According to r2SCAN meta-GGA, half-Heusler HfCoSb has a Frohlich constant for electrons of 0.503, an Eb (electron polaron) of 18 meV, an electron polaron mass of 1.6 m_e and an effective LO phonon energy ħω_LO of 35 meV.

According to r2SCAN meta-GGA, orthorhombic GdY2Mg3Ru2Pt [Amm2, no. 38] has a heat of formation of -0.49 eV per atom.

According to HSE06 hybrid DFT, K4La3PuS8 [R-3m] has a theoretical VBM–CBM gap of 2.60 eV.

According to PET-OMat-S (machine-learned potential), rhombohedral PuCo3 [R-3m, no. 166] (biaxially strained by +1.5% in the (0001) plane) has a mean atomic volume of 14.0 Å^3/atom.

At the r2SCAN meta-GGA level, GaAs shows a cv at 298 K of 0.320 J g⁻¹ K⁻¹.

At the r²SCAN+rVV10 with HSE06 band edges level, an Ag(100) contact to ML ZrS2 (remark: this method failed a lab check: a barrier's change between two contacts, against spectra) shows an n-SBH of 0.304 eV and a p-SBH of 1.682 eV.

According to RPBE, a (10-14)-oriented surface of trigonal Bi4MgTe7 [P-3m1, no. 164] has a ΔE_H (RPBE) of 0.12 eV.

According to r²SCAN+rVV10, monoclinic Ba2ZnBiP [P21/m, no. 11] has a hole effective mass along the b axis of 0.074 m_e, a hole effective mass mh* at 6° from [001] of 0.55 m_e and a hole mass 6° off the bc-plane normal of 1.6 m_e.

According to r2SCAN meta-GGA, rhombohedral YMg2Pd4In [R-3m, no. 166] has a bulk modulus of 107 GPa.

At the r²SCAN+rVV10 level, a (211)-oriented surface of tetragonal GeMo2O6 [P42/mnm, no. 136] shows a surface energy σ of 1.76 J/m².

At the r2SCAN meta-GGA level, orthorhombic NbMnCoIr [Pmmm, no. 47] shows a net magnetic moment μ of 1.43 Bohr magnetons per atom.

According to r²SCAN+U, monoclinic Ba3Zr2VO9 [C2/m, no. 12] has a hole effective mass along a direction 21° from [10−1] of 2.9 m_e, a hole effective mass along the b axis of 4.8 m_e and a [101] hole mass of 21 m_e.

At the r2SCAN meta-GGA level, tetragonal MgCo2NiC [P4/mmm, no. 123] shows an absolute value of eQV_zz/h at the cobalt nucleus of 50.7 MHz, a highest ν_NQR(Co) of 10.9 MHz, a main component Vzz of the EFG tensor at Ni of 2.01 ×10²¹ V/m², a (Vxx − Vyy)/Vzz at the Ni site of 0.00, an absolute value of eQV_zz/h at the nickel nucleus of 7.86 MHz and a highest ν_NQR(Ni) of 3.93 MHz.

According to r2SCAN meta-GGA, triclinic Ba2SrAg3Cu3Si3Te12 [P1, no. 1] has a net magnetic moment μ of 0.00 Bohr magnetons per atom.

At the HSE06+D3 level, CdI2-type SnSe2 shows a theoretical minimum direct band gap of 1.915 eV and a hole conductivity effective mass (directional harmonic mean) of 0.419 m_e. Experiment gives it a smallest direct gap of 1.62 eV (optical measurement).

According to r²SCAN+rVV10, tetragonal Sr4YSe5 [I4/m, no. 87] has a heat of formation of -2.28 eV per atom.